Simulation summary

As2AuCuSr2 (P-6m2, No. 187) was studied in HSE06, where its E_f equals -0.96 eV/atom. Within r2SCAN+rVV10, monoclinic Te2V (C2/m, No. 12) is found to have an E_f of -0.45 eV/atom. As measured, FeS2 (Pa-3) has a formation enthalpy of -178.2 kJ/mol (pyrite, 298 K). pyrite FeS2 (Pa-3, No. 205) was studied in PBEsol, where its E_f equals -0.70 eV/atom. Within rVV10, BrCl3Ni2 (P1, No. 1) (P1-type order, 36% pairs of dissimilar atoms) (remark: doubtful: it relaxed to a cell whose proportions differ from the given one's by over 8%) is found to have an E_f of -0.63 eV/atom. Experiment gives ISbSe (Pnma) a formation enthalpy of -77.31 kJ/mol, or -0.2671 eV/atom (powder, 298 K, electromotive force). ISbSe (Pnma, No. 62) was studied in BEEF-vdW, where its E_f equals -0.33 eV/atom. Within r2SCAN, Ca2MgPt4Zn3 (P-4m2, No. 115) is found to have an E_f of -0.79 eV/atom. Within BLYP, Hf4In (Immm) (remark: doubtful: it includes the strain energy of another functional's geometry) is found to have an E_f of 0.00 eV/atom. Within r2SCAN+U, CaZnCo2F8 (Cmmm) is found to have an E_f of -2.86 eV/atom.